{"formula": "Mg2Al6N", "sg": "Fm-3m", "xc": "PET-MAD-S 1.6 (machine-learned potential)", "remark": "doubtful: the cell is unstable against strain in DFT", "bulk modulus [GPa]": 65}
{"formula": "Cu2PdTi2", "sg": "Immm, No. 71", "xc": "r²SCAN", "bulk modulus [GPa]": 152}
{"formula": "CoKO2", "sg": "P63/mmc, No. 194", "xc": "r²SCAN+U", "bulk modulus [GPa]": 147}
{"formula": "Fe7Mn", "sg": "Im-3m, No. 229", "xc": "r²SCAN", "bulk modulus [GPa]": 160}
{"formula": "Au2Ag9Pd", "sg": "P4/mmm, No. 123", "xc": "r²SCAN", "bulk modulus [GPa]": 117}
{"formula": "PbCaK2O4", "sg": "P2/m, No. 10", "xc": "PBEsol", "bulk modulus [GPa]": 75}
{"formula": "AlZn2PdLa", "sg": "Imm2, No. 44", "xc": "r²SCAN", "bulk modulus [GPa]": 85}
{"formula": "ZrW5Mo6", "sg": "Immm", "xc": "r²SCAN", "bulk modulus [GPa]": 269}
{"formula": "Cd5ZnS5Se", "sg": "P3m1", "xc": "Stillinger-Weber (force field)", "bulk modulus [GPa]": 63}
{"formula": "AgAl5Se8", "sg": "C2", "xc": "r²SCAN", "bulk modulus [GPa]": 42}
{"formula": "Cd2Ba7Li2P12O40", "sg": "P-1, No. 2", "xc": "PBEsol", "bulk modulus [GPa]": 39}
{"formula": "Hf2Te", "sg": "C2/m, No. 12", "xc": "r²SCAN", "bulk modulus [GPa]": 85}
{"formula": "ZnPdNb", "sg": "Cmcm, No. 63", "xc": "r²SCAN", "bulk modulus [GPa]": 163}
{"formula": "CrSi2", "sg": "I4/mmm", "xc": "r²SCAN", "bulk modulus [GPa]": 215, "observed": "CrSi2 (P6222): bulk modulus = 172 GPa (single crystal)"}
{"formula": "Ce4B2N5", "sg": "C2/m, No. 12", "xc": "r²SCAN", "bulk modulus [GPa]": 139}
{"formula": "Au4Ca4Ba3", "sg": "Immm, No. 71", "xc": "r²SCAN", "bulk modulus [GPa]": 31}
{"formula": "Zn5S4Te", "sg": "I-4, No. 82", "xc": "MACE-MPA-0 (machine-learned potential)", "bulk modulus [GPa]": 62}
{"formula": "Ti2RhN", "sg": "R-3m", "xc": "r²SCAN", "bulk modulus [GPa]": 226}
{"formula": "Ni3Sr", "sg": "R-3m, No. 166", "xc": "r²SCAN", "bulk modulus [GPa]": 77}
{"formula": "Zn3CdMgSSe4", "sg": "Cm, No. 8", "xc": "MACE-MPA-0 (machine-learned potential)", "bulk modulus [GPa]": 51}
{"formula": "ZnPdP2", "sg": "Pca21, No. 29", "xc": "r²SCAN", "bulk modulus [GPa]": 82}
{"formula": "SrCa3Al2Ge2O12", "sg": "P-4m2", "xc": "r²SCAN+rVV10", "bulk modulus [GPa]": 191}
{"formula": "Mg2K3Cl7", "sg": "I4/mmm, No. 139", "xc": "r²SCAN+rVV10", "bulk modulus [GPa]": 31}
{"formula": "Al6PdRu5", "sg": "Immm, No. 71", "xc": "r²SCAN", "bulk modulus [GPa]": 213}